Calculated properties

Si$_{27.4}$Zn$_{4.1}$P$_{2.7}$O$_{65.8}$ glass
functional: r2SCAN+rVV10
remark: a learned potential made the glass; the cells have voids; this method failed its lab check; its conductivities tend to be low
Allen–Feldman thermal conductivity κ$_{AF}$ at T = 600 K: 0.965 W/(m·K)

Er$_2$Ni$_2$Pb intermetallic (Cmmm)
functional: r2SCAN
N(E$_F$) including spin-orbit coupling: 0.56 per eV per atom

silver magnesium fluoride Ag$_2$MgF$_5$ (Pbcn)
functional: r2SCAN
μ_0M_s: 0.10 T
electron spin polarisation at ε$_F$: -100 %

indium selenide In$_3$Se$_2$ (R-3m)
functional: r2SCAN+rVV10
imaginary part of the interband dielectric function averaged over 800–2500 nm: 17.1
spectrally averaged (700–1350 nm) volume-normalised absorption of a small nanosphere in water: 7.3 μm² per μm³
spectrally averaged (400–700 nm) volume-normalised absorption of a small nanosphere in water: 10.8 μm² per μm³

V$_2$SeS$_3$ (C2/m)
functional: r2SCAN+rVV10
average Bader volume per V atom: 8.9 Å^3
average Bader volume per Se atom: 25.1 Å^3
average Bader volume per S atom: 23.5 Å^3

zinc vanadium oxide ZnVO$_3$ (Pnma)
functional: HSE06
calculated E$_g$^dir: 2.11 eV

TlOF (Pnma)
functional: r2SCAN + SOC
hole-band spin splitting: 0.00 meV
k-linear spin-splitting coefficient of the valence band: 0.00 eV Å
spin-splitting energy ΔE (CB): 0.00 meV
conduction-band spin-splitting coefficient α: 0.00 eV Å

Bi$_2$GeTe$_4$ (I-4m2)
functional: r2SCAN
average volume per atom: 33.6 Å³/atom
observed: Bi2GeTe4 (R-3m): volume 29.61 Å³/atom (diffraction)

copper cadmium gallium sulfide CuCdGaS$_3$ (Cm)
functional: r2SCAN
enthalpy of formation: -0.72 eV atom⁻¹

niobium hydride Nb$_5$H$_4$ (I4/m)
functional: r2SCAN
interband contribution to ε$_2$ at 0.5 eV: 61
interband contribution to ε$_2$ at 0.75 eV: 43
interband contribution to ε$_2$ at 1 eV: 42
interband contribution to ε$_2$ at 1.25 eV: 35
interband contribution to ε$_2$ at 1.5 eV: 29
interband contribution to ε$_2$ at 2 eV: 22

NiPS$_3$ (001)/MoSe$_2$ (0001) interface
functional: r2SCAN+rVV10 with HSE06 band edges
E$_v$(NiPS$_3$) - E$_v$(MoSe$_2$): -1.48 eV
E$_c$(NiPS$_3$) - E$_c$(MoSe$_2$): 0.11 eV

barium tin oxide Ba$_2$Sn$_3$O$_8$ (C2/m), (3 1 -1) surface, outermost layer O, subsurface O and Sn, from the bulk band edges
functional: r2SCAN
surface ionization potential (IP): 6.15 eV